Compound  Symmetry  Case  Method  Remark  Result  measured
a-Al₀.₈Si₀.₂O₀.₆₄N₀.₆₄  -  -  r2SCAN+rVV10  a learned potential made the glass  κ_min (Cahill-Pohl, 300 K) 1.5 W m-1 K-1; high-temperature limit of the Cahill-Pohl minimum thermal conductivity 2.1 W m-1 K-1; longitudinal sound speed cL 8.82 km s⁻¹; transverse speed of sound 4.98 km s⁻¹  -
orthorhombic SrAs  Pbca  -  r2SCAN+rVV10  -  average volume per atom 30.1 Å^3/atom  -
amorphous Si70P16Mg14 oxide  -  -  r2SCAN+rVV10  a learned potential made the glass; this method failed its lab check; its conductivities tend to be low  harmonic (Allen-Feldman) thermal conductivity at 600 K 1.08 W m-1 K-1  -
tetragonal Li₂BaCoO₄  I-42m  -  HSE06  -  largest sphere-integrated Co moment magnitude 3.10 Bohr magnetons; largest sphere-integrated O moment magnitude 0.36 Bohr magnetons  -
jeppeite (K2Ti6O13)  C2/m  -  r2SCAN  -  pressure coefficient of the band gap dE_g/dP 23.6 meV/GPa; calculated band gap volume deformation potential -2.85 eV; calculated slope of the minimum direct gap vs. ln(V/V0) -2.54 eV; bulk modulus B 121 GPa  -
rhombohedral GeSbSe₃  R-3  -  r2SCAN+D3(BJ)  -  harmonic average of the effective mass of holes over crystal directions 0.390 m_e; maximum zone-centre vibrational frequency of the computational cell 322.0 cm⁻¹  -
trigonal W₃Mn₈Al  P3m1  -  r2SCAN  -  W 5d PDOS per atom integrated over occupied states 5.1; EF-referenced center of mass of the occupied W 5d partial DOS -2.56 eV; Mn 3d PDOS per atom integrated over occupied states 5.8; EF-referenced center of mass of the occupied Mn 3d partial DOS -2.76 eV; Al 3p PDOS per atom integrated over occupied states 2.7; EF-referenced center of mass of the occupied Al 3p partial DOS -3.74 eV  -
tetragonal SrPdP  I4₁md  (100) slab, film thickness 6.3 Å  r2SCAN  -  density of electronic states g(E) within roughly 0.2 eV on either side of the Fermi level 0.695 states/eV per atom  -
orthorhombic HfTi₂O  Cmmm  (021) slab, outermost layer Ti, subsurface HfO  r2SCAN  -  Δz of surface Ti (positive away from the slab center) -0.21 Å  -
cubic ordered Cd₀.₂₅Zn₀.₇₅Se  P-43m  -  GW (G0W0 from r2SCAN)  -  calculated E_gap 2.37 eV  Cd0.25Zn0.75Se (alloy, F-43m): band gap 2.46 eV (film, 15 K, photoluminescence)
ZnAl2SeS3  P1  holes  HSE06 with spin–orbit coupling  -  Seebeck coefficient S at T = 300 K and doping concentration 1e+18 cm⁻³ 628 μV/K; Seebeck coefficient S at T = 300 K and doping concentration 1e+19 cm⁻³ 431 μV/K; Seebeck coefficient S at T = 300 K and doping concentration 1e+20 cm⁻³ 247 μV/K; Seebeck coefficient S at T = 300 K and doping concentration 1e+21 cm⁻³ 106 μV/K  -
tetragonal TbFeSi  P4/nmm  -  r2SCAN  -  ρλ along the worst axis 30.7 ×10⁻¹⁶ Ω m²  -
Nd2CuSn6  Cmmm  (150) surface  r2SCAN  -  surface energy per unit area 0.89 J/m2  -
film of cubic mercuric fluoride (111) on hexagonal ScAl₃C₃(0001)  -  -  r2SCAN+rVV10  -  work of separation W_sep 3.36 J/m2; shortest interfacial contact distance 2.02 Å  -
CaBAsO5  P3121  -  LAK  doubtful: it includes the strain energy of another functional's geometry  formation enthalpy -2.41 eV per atom  -
MgPt6Al5  C2/m  -  r2SCAN  -  density of states at the Fermi level with spin-orbit coupling 0.27 per eV per atom; atomization energy per atom with SOC 5.18 eV per atom  -
LiCa2C3H  P4/mbm  holes  r2SCAN with spin–orbit coupling  -  Seebeck coefficient S at T = 600 K and doping concentration 1e+18 cm⁻³ 490 μV/K; Seebeck coefficient S at T = 600 K and doping concentration 1e+19 cm⁻³ 295 μV/K; Seebeck coefficient S at T = 600 K and doping concentration 1e+20 cm⁻³ 127 μV/K; Seebeck coefficient S at T = 600 K and doping concentration 1e+21 cm⁻³ 70 μV/K  -
monoclinic Cs₄CuP₂Cl₁₂  C2/m  -  r2SCAN+rVV10  -  formation enthalpy -1.51 eV per atom  -
tetragonal Ni₉CuSb₂  P4/mmm  -  r2SCAN  metallic, and in good metals electrons carry most of the heat  bulk-to-shear modulus ratio 2.23; P-wave velocity VP 5.61 km s⁻¹; shear-wave speed cs 2.97 km s⁻¹; mean sound velocity vm 3.32 km s⁻¹; Debye characteristic temperature 432 K; amorphous limit of the lattice thermal conductivity 1.2 W m-1 K-1  -
orthorhombic SrPtO₃  Imma  -  HSEsol  -  average volume per atom 12.1 Å^3/atom  -
AgAlSi2O6  C2/c  -  r2SCAN  -  avg. Bader vol. (Ag) 19.6 Å^3; avg. Bader vol. (Al) 3.5 Å^3; avg. Bader vol. (Si) 2.8 Å^3; avg. Bader vol. (O) 17.0 Å^3  -
CoAu2Te5  P-1  -  r2SCAN+rVV10  -  formation enthalpy -0.10 eV per atom  -
orthorhombic Ti₄Co₃Cu  Pmmm  +3% [100]/[010] shear strain  PET-OMat-S (machine-learned potential)  -  strain energy 2.347 meV/atom; τ 1.857 GPa  -
monoclinic RbNaRuO₄  P2₁/m  -  r2SCAN  -  average Bader charge of Rb 0.89 e; average Bader charge of Na 0.89 e; average Bader charge of Ru 2.05 e; average Bader charge of O -0.96 e  -
Fe₇₅.₈Si₁₃B₉Nb₂Ag₀.₂ amorphous alloy  -  -  r2SCAN  a learned potential made the glass; this method failed its lab check  κph at 300 K 0.87 W m-1 K-1  -
tetragonal Ba₂Ir₂GeSi  P4mm  -  r2SCAN+rVV10  -  Ge 4p PDOS per atom integrated over occupied states 3.2; EF-referenced center of mass of the occupied Ge 4p partial DOS -3.42 eV; Si 3p PDOS per atom integrated over occupied states 3.1; EF-referenced center of mass of the occupied Si 3p partial DOS -3.51 eV  -
tetragonal Sr₂RhTaO₆  I4/m  -  r2SCAN with spin–orbit coupling  The undoped crystal's own electrons and holes change the coefficient by 10 μV/K or more up to 10¹⁸ per cm³ at 900 K, and the second set's often at heavier doping and lower temperature too. Those values hang on the gap, and on giving electrons and holes the same relaxation time. r2SCAN usually makes a gap too narrow. HSE06 gives these bands a gap of 2.99 eV  intrinsic electrical conductivity in the a direction divided by the relaxation time at 900 K 0.0032 ×10¹⁸ per Ω m s; undoped conductivity σ along lattice vector c divided by scattering time τ at 900 K 0.0011 ×10¹⁸ per Ω m s  -
cubic Y₅Mg₂₄  I-43m  pair of Mg_Y and Y_Mg antisite defects, charge: 0  r2SCAN  -  swap energy ΔE_swap for two nearby atoms 0.31 eV  -
rhombohedral Rb₆SrBr₈  R-3  -  r2SCAN+rVV10 shifted to the HSE06 gap  -  static refractive index n(0) 1.64; ε∞ 2.69; index of refraction n for 589 nm light 1.66; Δn(λ → ∞) 0.001; 589 nm birefringence 0.001; Abbe number Vd 38  -
rhombohedral Al₅P₂As₂Sb  R3m  external pressure of 6 GPa  PBEsol  without LO-TO splitting  ω_max(Γ) 466 cm⁻¹  -
monoclinic calcium silicon nitride  P2₁/c  -  r2SCAN shifted to the HSE06 gap  -  direct optical absorption onset E_onset at 1 μm⁻¹ 5.38 eV; calculated absorption onset energy minus bandgap 0.31 eV; direct optical absorption onset E_onset at 10 μm⁻¹ 5.68 eV; direct contribution to the absorption coefficient at 589 nm 0.00 per μm; ideal PCE at 0.5 μm absorber thickness (direct transitions only) 0.0 %  -
cubic V₃Sn(110) on top of cubic perovskite potassium tantalate (110)  -  -  r2SCAN+rVV10 with HSE06 band edges  this method failed a lab check: a barrier's change between two metals on one substrate  electron barrier height -0.159 eV; hole barrier height 3.59 eV  -